* trigonal TaSiC2 in P3m1: DFT (PBEsol) lowest Γ-point phonon frequency excluding acoustic modes (imaginary reported as negative) 139.2 cm-1, coefficient of linear expansion at 300 K averaged over the three principal axes 2.244 10⁻⁶/K, macroscopic Grüneisen parameter at 300 K 0.595, isobaric heat capacity at 300 K 69.24 J/(mol K), S(298.15 K) 68.16 J/(mol K)
* trigonal ordered Mg0.5Cd0.5S in P3m1: DFT (PBEsol) lowest Γ-point phonon frequency excluding acoustic modes (imaginary reported as negative) 59.42 cm-1, coefficient of linear expansion at 300 K averaged over the three principal axes 3.575 10⁻⁶/K, linear thermal expansion coefficient perpendicular to the c axis at 300 K 4.468 10⁻⁶/K, linear expansion coefficient α_∥c at 300 K 1.787 10⁻⁶/K, macroscopic Grüneisen parameter at 300 K 0.404, isobaric heat capacity at 300 K 45.20 J/(mol K)
* tetragonal ordered Sn0.375Si0.625 in P-4m2: PET-OMAD-S (machine-learned potential) lowest Γ-point phonon frequency excluding acoustic modes (imaginary reported as negative) 54.26 cm-1, coefficient of linear expansion at 300 K averaged over the three principal axes 3.018 10⁻⁶/K, macroscopic Grüneisen parameter at 300 K 0.394, isobaric heat capacity at 300 K 22.00 J/(mol K), S(298.15 K) 29.27 J/(mol K)
* tetragonal ordered Ga0.5In0.5As in P-4m2: DFT (PBEsol) lowest Γ-point phonon frequency excluding acoustic modes (imaginary reported as negative) 45.86 cm-1, coefficient of linear expansion at 300 K averaged over the three principal axes 5.947 10⁻⁶/K, macroscopic Grüneisen parameter at 300 K 0.705, isobaric heat capacity at 300 K 47.32 J/(mol K), S(298.15 K) 72.66 J/(mol K)
* cubic SrI2 (strontium iodide) in Fm-3m: DFT (PBEsol) lowest Γ-point phonon frequency excluding acoustic modes (imaginary reported as negative) 83.20 cm-1, coefficient of linear expansion at 300 K averaged over the three principal axes 27.22 10⁻⁶/K, macroscopic Grüneisen parameter at 300 K 2.045, isobaric heat capacity at 300 K 77.73 J/(mol K), S(298.15 K) 160.62 J/(mol K); vs experiment: SrI2 (Pbca): heat capacity 81.6 J/(mol K) (298 K), standard entropy 159.1 J/(mol K) (298 K)
* tetragonal ordered Cd0.5Zn0.5Se in P-4m2: PET-OMAD-S (machine-learned potential) lowest Γ-point phonon frequency excluding acoustic modes (imaginary reported as negative) 54.60 cm-1, coefficient of linear expansion at 300 K averaged over the three principal axes 7.243 10⁻⁶/K, macroscopic Grüneisen parameter at 300 K 0.768, isobaric heat capacity at 300 K 48.02 J/(mol K), S(298.15 K) 79.40 J/(mol K)
* L12 HfAl3 in Pm-3m: PET-OMAD-S (machine-learned potential) lowest Γ-point phonon frequency excluding acoustic modes (imaginary reported as negative) 184.0 cm-1, coefficient of linear expansion at 300 K averaged over the three principal axes 14.32 10⁻⁶/K, macroscopic Grüneisen parameter at 300 K 2.006, isobaric heat capacity at 300 K 93.24 J/(mol K), S(298.15 K) 116.64 J/(mol K)
* alpha′-InAg3: DFT (PBEsol) lowest Γ-point phonon frequency excluding acoustic modes (imaginary reported as negative) 97.22 cm-1, coefficient of linear expansion at 300 K averaged over the three principal axes 20.11 10⁻⁶/K, macroscopic Grüneisen parameter at 300 K 2.709, isobaric heat capacity at 300 K 103.36 J/(mol K), S(298.15 K) 179.28 J/(mol K); vs experiment: InAg3 (alloy, P63/mmc): linear thermal expansion coefficient 18.63 10⁻⁶/K (343 to 523 K, thermomechanical analysis)
* YAu2 in I4/mmm: PET-OMAD-S (machine-learned potential) lowest Γ-point phonon frequency excluding acoustic modes (imaginary reported as negative) 80.98 cm-1, coefficient of linear expansion at 300 K averaged over the three principal axes 14.27 10⁻⁶/K, linear thermal expansion coefficient perpendicular to the c axis at 300 K 15.19 10⁻⁶/K, linear expansion coefficient α_∥c at 300 K 12.41 10⁻⁶/K, macroscopic Grüneisen parameter at 300 K 2.257, isobaric heat capacity at 300 K 75.18 J/(mol K)
* NbO in Pm-3m, at 1.5 GPa: DFT (PBEsol) lowest Γ-point phonon frequency excluding acoustic modes (imaginary reported as negative) 166.4 cm-1, coefficient of linear expansion at 300 K averaged over the three principal axes 4.708 10⁻⁶/K, macroscopic Grüneisen parameter at 300 K 1.411, isobaric heat capacity at 300 K 40.26 J/(mol K), S(298.15 K) 39.24 J/(mol K); vs experiment: NbO (Pm-3m) at ambient pressure: linear thermal expansion coefficient 4.8 10⁻⁶/K (295 to 1123 K, quoted in a table), heat capacity 9.86 cal/(mol K) (298 K), standard entropy 48.1 J/(mol K) (298 K)
* ScAg2 in I4/mmm: DFT (PBEsol) lowest Γ-point phonon frequency excluding acoustic modes (imaginary reported as negative) 129.9 cm-1, coefficient of linear expansion at 300 K averaged over the three principal axes 13.46 10⁻⁶/K, linear thermal expansion coefficient perpendicular to the c axis at 300 K 12.88 10⁻⁶/K, linear expansion coefficient α_∥c at 300 K 14.61 10⁻⁶/K, macroscopic Grüneisen parameter at 300 K 1.888, isobaric heat capacity at 300 K 74.16 J/(mol K)
* θ-tantalum nitride (TaN): DFT (PBEsol) lowest Γ-point phonon frequency excluding acoustic modes (imaginary reported as negative) 534.0 cm-1, coefficient of linear expansion at 300 K averaged over the three principal axes 4.080 10⁻⁶/K, linear thermal expansion coefficient perpendicular to the c axis at 300 K 4.190 10⁻⁶/K, linear expansion coefficient α_∥c at 300 K 3.859 10⁻⁶/K, macroscopic Grüneisen parameter at 300 K 1.539, isobaric heat capacity at 300 K 37.30 J/(mol K); vs experiment: TaN (hcp): linear thermal expansion coefficient 3.6 10⁻⁶/K; TaN (phase not stated): linear thermal expansion coefficient 3.6 10⁻⁶/K (294 to 977 K, approximate), heat capacity 41.9 J/(mol K) (298.15 K)